Calculated properties

We ran SCAN+rVV10 on Au5GaP (space group P4/mmm) and found that its formation energy is 0.08 eV/atom. When Zr2Ir3In2 (space group R-3m) is calculated with DFT-PBEsol, the lowest optical phonon at the zone centre (negative if imaginary) is 71.88 cm⁻¹, the resistivity from phonons at 300 K (in the basal plane) is 19.16 μΩ cm, the resistivity from phonons at 300 K (along c) is 13.02 μΩ cm, the electron-phonon coupling constant λ is 0.207 and the electrons' mean free path at 300 K is 13.67 nm. When a (001)-oriented slab of Ti5O2 (~8 Å thick, outermost Ti replaced by Zr) is calculated with HISS, the density of states within about 0.2 eV of the Fermi level is 0.436 states/eV per atom. When Cu3Ti3O8 (space group C2/m) is calculated with r²SCAN+U, the largest atomic moment is 0.66 μB, the magnetisation is 0.00 T and the lead of parallel spins over the best other order is -6 meV per magnetic atom. We ran DFT-r2SCAN on EuMo2Ge2N (space group P4/mmm) and found that its permittivity at 633 nm (ε1) is 8.3 and its permittivity at 633 nm (ε2) is 22. When Y3RhB7 (space group Cmcm) is calculated with DFT-r2SCAN, the interband ε2 (0.5 eV) is 32, the interband ε2 (0.75 eV) is 31, the interband ε2 (1 eV) is 22, the interband ε2 (1.25 eV) is 18, the interband ε2 (1.5 eV) is 11 and the interband ε2 (2 eV) is 13. When NaLuSe2 (space group R-3m) is calculated with DFT-HSE06, the calculated band gap is 2.71 eV. We ran DFT-r2SCAN on rhombohedral LiHF2 (space group R-3m) and found that its hole mass (in the ab plane) is 4.2 m_e and its hole mass (along c) is 5.2 m_e. We ran TM on tetragonal BaAg2Sn2 (space group I4/mmm) (under biaxial strain of +1.5% in the (100) plane, other dimensions fixed) and found that its density of states within about 0.2 eV of the Fermi level is 0.374 states/eV per atom, its energy relative to the unstrained cell is 4.296 meV/atom and its mean in-plane stress, positive in tension is 1.931 GPa. When hexagonal Ba5Ga5Sn (space group P-6m2) is calculated with PBEsol+SOC, the superconducting gap is 0.077 meV, the London penetration depth is 98 nm, the coherence length is 860 nm, the Sommerfeld coefficient with phonon enhancement is 12 mJ/(K² mol of formula units), the states of both spins at Fermi level is 0.31 per eV per atom and the plasma energy is 2.5 eV. We ran r²SCAN+rVV10 on monoclinic Ag2MnP2S6 (space group C2/c) and found that its bulk modulus is 42 GPa. When hexagonal ordered ZrSb0.5As0.5 (space group P63/mmc) is calculated with DFT-r2SCAN, the volume is 22.4 Å³/atom. When MgAl2SiSb4 (space group I-4) is calculated with HSE06 with spin-orbit coupling, the excess of the least direct gap over the band gap by HSE06 with spin-orbit coupling is 0.11 eV and the narrowing of HSE06's band gap by spin-orbit coupling is 0.21 eV. When Ca2CuRhO6 (space group P21/c) is calculated with DFT-r2SCAN, the formation energy is -1.76 eV/atom. We ran r²SCAN+rVV10 on a (102) slab of monoclinic HgTeSe2 (space group P21) and found that its surface energy is 0.35 J/m2. When trigonal BaBPO5 (space group P3121) is calculated with DFT-r2SCAN, the largest Pockels coefficient is 0.47 pm/V, the largest n3r is 2.17 pm/V and the largest n3r over the permittivity along the field is 0.28 pm/V. We ran DFT-r2SCAN on cubic NaAg2 (space group Fd-3m) (remark: metallic, and in good metals electrons carry most of the heat) and found that its electronic thermal conductivity by Wiedemann Franz at 300 K is 120 W/(m K), its bulk over shear modulus is 2.43, its longitudinal sound speed is 3.63 km/s, its transverse sound speed is 1.87 km/s, its mean sound speed is 2.10 km/s, its Debye temperature is 227 K and its minimum lattice thermal conductivity is 0.54 W/(m K). When it is measured, the Debye temperature is 233 K (polycrystal, calorimetric, low-temperature heat capacity). When tetragonal NaPrO2 (space group I41/amd) (300 K) is calculated with DFT-r2SCAN, the cubic forces at classical thermal displacements percent of harmonic is 18, the four phonon percent of heat carrying phonons scattering is 16 and the tunnelling percent of conductivity is 6. We ran DFT-r2SCAN on orthorhombic Gd3Sn7 (space group Cmmm) and found that its width of hyperbolic range is 0.00 eV and its mean interband ε2 from 800 to 2500 nm is 51. When tetragonal BiAgSe2 (space group P-421m) is calculated with DFT-PBEsol, the density is 7.600 g/cm³, the mean distance to the nearest neighbour is 2.714 Å, the lattice constant a is 6.842 Å, the lattice constant c is 4.432 Å and the mean distance from the Bi site to its 6 nearest neighbours is 2.936 Å. In the lab, BiAgSe2 (P-3m1) shows a density of 7.95 g/cm³ (300 K, X-ray density). When monoclinic ordered AgTe0.5SeS0.5 (space group Cc) is calculated with r²SCAN+rVV10, the electron density of states mass is 0.57 m_e, the effective density of conduction states at 300 K is 1.1e+19 per cm³, the distance to the next conduction band is 0.42 eV, the hole mass is 0.58 m_e, the hole density of states mass is 0.76 m_e and the effective density of valence states at 300 K is 1.7e+19 per cm³. We ran DFT-r2SCAN on monoclinic Zr5Zn2 (space group C2/c) and found that its width of hyperbolic range is 0.00 eV and its mean interband ε2 from 800 to 2500 nm is 46. We ran DFT-r2SCAN on orthorhombic ScCu3 (space group Pmmn) and found that its net magnetic moment is 0.00 μB/atom. We ran HSE06 with spin-orbit coupling on tetragonal Pt3Ge (space group I4/mcm) and found that its distance between the Fermi level and the nearest Weyl or Dirac point by HSE06 is 0.09 eV, its separation of the Weyl points nearest the Fermi level by HSE06 is 0.00 Å⁻¹, its log10 of the conduction electrons per cm³ at 300 K by HSE06 is 20.32, its least gap on a sphere around the nearest Weyl or Dirac point by HSE06 is 0.072 eV and its distance between the Fermi level and the nearest Dirac point by HSE06 is 0.09 eV. When V2S3 (space group R-3c) is calculated with WC (remark: doubtful: the average over energy may be far from the value at the Fermi level itself, and can even change the other way), the density of states within about 0.2 eV of the Fermi level is 0.621 states/eV per atom. We ran GW (G0W0@r²SCAN) on anatase (TiO2) and found that its calculated band gap is 3.73 eV. In the lab, it shows a band gap of 3.2 eV (anatase). We ran optB88-vdW on trigonal WMoCr (space group P3m1) and found that its density of states within about 0.4 eV of the Fermi level is 0.619 states/eV per atom. When Sr2GeSe4 (space group Ama2) is calculated with DFT-HSE06, the calculated widest gap near the Fermi level is 2.789 eV and the calculated gap between filled and empty levels is 2.789 eV. Measurements on it find a band gap of 2.0 eV (optical). We ran r²SCAN+rVV10 with HSE06 band edges on phosphorus at the sulfur position in cubic RbPaS3 (space group Pm-3m) and found that its transition level above valence band (+3/+2) is 0.07 eV, its transition level below conduction band (+3/+2) is 2.05 eV, its transition level above valence band (+2/+1) is 0.56 eV, its transition level below conduction band (+2/+1) is 1.57 eV, its transition level above valence band (+1/0) is 0.78 eV and its transition level below conduction band (+1/0) is 1.34 eV. When monoclinic Sc3Pt2Si4 (space group C2/m) is calculated with DFT-r2SCAN, the plasma frequency is 3.05 eV, the rms Fermi velocity is 3.95 ×10⁵ m/s, the resistivity times mean free path is 22.6 ×10⁻¹⁶ Ω m², the lowest plasma frequency is 2.38 eV, the highest plasma frequency is 3.55 eV and the resistivity times mean free path along best axis is 17.7 ×10⁻¹⁶ Ω m². We ran DFT-r2SCAN on orthorhombic YBe2B4O8(BO3) (space group Pna21) and found that its formation energy is -2.89 eV/atom. We ran DFT-r2SCAN on a (111) slab of cubic Mg2Ge (outermost layer Mg, subsurface Ge) and found that its outer atoms move out from slab middle (Mg) is -0.19 Å.